Computed values

formula & symmetry & case & method & remark & result & experiment \\
\hline
CaTa2F12 & P21 & - & r²SCAN+rVV10 & - & shear modulus 10 GPa; Young's modulus 26 GPa & - \\
NaLuBi₂O₆ & R3 & - & GAM & - & computed smallest direct gap 0.995 eV & - \\
V₂Te₂O₉ & P2₁/c & Te interstitial (Teᵢ) & DD-RSH-CAM & - & transition level above valence band (+4/+3) 1.35 eV; transition level below conduction band (+4/+3) 2.94 eV & - \\
BaLaSn2N3 & Cmcm & - & r2SCAN & - & density 6.61 g/cm³; energy above competing phases 2 meV/atom; cohesive energy 4.58 eV/atom & - \\
PbO & P213 & on the lattice of SnO & DSH & - & computed smallest direct gap 3.303 eV & unstrained PbO (P4/nmm): smallest direct gap = 2.84 eV (300 K, optical absorption) \\
B2 PdCu & Pm-3m & - & LDA & - & volume 12.6 Å³ per atom & volume = 13.34 Å³/atom (diffraction) \\
CaPbCr₂O₈ & P-3m1 & - & r2SCAN & - & electrons per atom (filled shells, Pb 6s) 1.9; band centre from the valence band top (filled shells, Pb 6s) -5.14 eV; electrons per atom (filled shells, Pb 6p) 0.7; band centre from the valence band top (filled shells, Pb 6p) -3.29 eV; electrons per atom (filled shells, Cr 3d) 3.9; band centre from the valence band top (filled shells, Cr 3d) -3.71 eV & - \\
MoIr₂ & P6/mmm & on the lattice of MoNi2 & HSE06 & doubtful & mean Fermi velocity 9.024 10⁵ m/s & - \\
La₃Ga₂Ge₃ & Cmcm & - & r2SCAN & - & reflectance (450 nm) 50 %; reflectance (550 nm) 49 %; reflectance (633 nm) 49 %; reflectance (650 nm) 49 % & - \\
CuZn(110) on ZrO2(210) (polar orthorhombic hafnia structure) & - & - & r²SCAN+rVV10 with HSE06 band edges & - & electron barrier 1.91 eV & - \\
MgAu5Al & P4/mmm & - & r2SCAN & - & colour CIELAB (L*) 91; colour CIELAB (a*) 1; colour CIELAB (b*) 5; colour CIELAB (C*) 5 & - \\
Sc₂GaAl₂ & P4/mbm & - & r2SCAN & - & electrons per atom (filled shells, Sc 3d) 1.9; band centre from the Fermi level (filled shells, Sc 3d) -1.48 eV; electrons per atom (filled shells, Ga 4s) 1.0; band centre from the Fermi level (filled shells, Ga 4s) -7.10 eV; electrons per atom (filled shells, Ga 4p) 2.6; band centre from the Fermi level (filled shells, Ga 4p) -3.03 eV & - \\
Ag2HgSiO4 & Fmm2 & (100) surface & r2SCAN & - & surface energy 0.48 J/m² & - \\
LaIr₃ & R-3m & - & r²SCAN+rVV10 & - & formation energy -0.56 eV per atom & - \\
rock-salt europium(II) oxide(110) & - & - & r²SCAN+rVV10 & - & work function 2.15 eV & EuO (Fm-3m): work function = 2 eV \\
tin(II) diphosphate & C2/c & - & r²SCAN+rVV10 & - & computed least direct gap 2.84 eV; computed band gap with spin-orbit coupling 2.79 eV & - \\